{"formula": "ZrNiZnAl", "sg": "P-3m1", "xc": "GGA-PBEsol", "energy of formation [eV per atom]": -0.47}
{"formula": "ZnAl2SnN4", "sg": "P1", "xc": "r²SCAN", "computed band gap [eV]": 0.99}
{"formula": "Fm-3m Pt(100) on Pm-3n Mo3Ge(100), fit 3", "xc": "r2SCAN+rVV10", "work of separation [J/m²]": 5.24, "shortest distance across [Å]": 2.42, "contact potential [eV]": 1.76}
{"formula": "half-Heusler ZrNiSn", "sg": "F-43m", "xc": "r²SCAN", "computed band gap [eV]": 0.61, "experimental value": "band gap = 0.45 eV (half-Heusler, single crystal, optical reflectivity with Kramers-Kronig analysis)"}
{"formula": "Ba2Y(CO3)2F3", "sg": "Pbcn", "xc": "r²SCAN", "rms displacement along one axis at 0 K (Ba) [Å]": 0.037, "rms displacement along one axis at 0 K (Y) [Å]": 0.036, "rms displacement along one axis at 0 K (C) [Å]": 0.052, "rms displacement along one axis at 0 K (O) [Å]": 0.063, "rms displacement along one axis at 0 K (F) [Å]": 0.064}
{"formula": "La2Gd4O9", "sg": "C2/m", "xc": "r²SCAN", "remark": "the magnetic order is undecided", "largest atomic moment [μB]": 6.86, "magnetisation [T]": 0.00, "lead of parallel spins over the best other order [meV per magnetic atom]": -4}
{"formula": "Ni4In3Sn2Sb", "sg": "P3m1", "case": "on the lattice of Pd4In3Sn2Sb", "xc": "OFR2", "density of states within about 0.2 eV of the Fermi level [states/eV per atom]": 0.439}
{"formula": "FeCo2Pb", "sg": "Fm-3m", "case": "on the lattice of FeCo2Ge", "xc": "GGA-PBEsol", "remark": "without LO-TO splitting", "top optical phonon [cm⁻¹]": 287}